Crystal & Symmetry & System & Theory & V/N [A^3/atom] & experiment \\
\hline
Li2CO3 & P63/mcm & - & r²SCAN & 8.0 & Li2CO3 (C2/c): volume 9.74 Å³/atom (diffraction) \\
MgLuCu2 & Fm-3m & - & DFT-LDA & 16.1 & - \\
C10H16B2N2O2 & C2/c & - & r2SCAN+rVV10 & 8.7 & volume 9.24 Å³/atom (173 K, diffraction) \\
In4BAs3Sb2 & Cm & -1% biaxial strain in the (001) plane & r²SCAN & 27.0 & - \\
ZrSe2O6 & P-3m1 & - & DFT-LDA & 14.9 & - \\
PdPtSi2 & P4mm & - & SOGGA & 14.0 & - \\
Ca2Au7Al3 & P-6m2 & - & r²SCAN & 19.9 & - \\
GeSn4C & Cm & - & HSE & 25.5 & - \\
CsTlIn2Cl4 & P2/m & - & BLYP & 39.2 & - \\
ZrTaC2 & R-3m & - & rev-vdW-DF2 & 12.0 & - \\
CdAs2O6 & P-31m & - & r²SCAN & 11.1 & volume 10.91 Å³/atom (293 K, diffraction) \\
Cu2In2STe3 & C2 & - & r²SCAN & 27.8 & - \\
CaB2SnO6 & R-3c & - & r2SCAN+rVV10 & 11.0 & CaB2SnO6 (R-3): volume 10.96 Å³/atom (diffraction) \\
WRh2Al & P4/mmm & - & PET-MAD-S 1.6 (machine-learned potential) & 13.9 & - \\
RbAgPuS3 & P2_1/m & - & r2SCAN+rVV10 & 26.6 & - \\
PdSnTe & Pbca & - & r²SCAN & 24.0 & - \\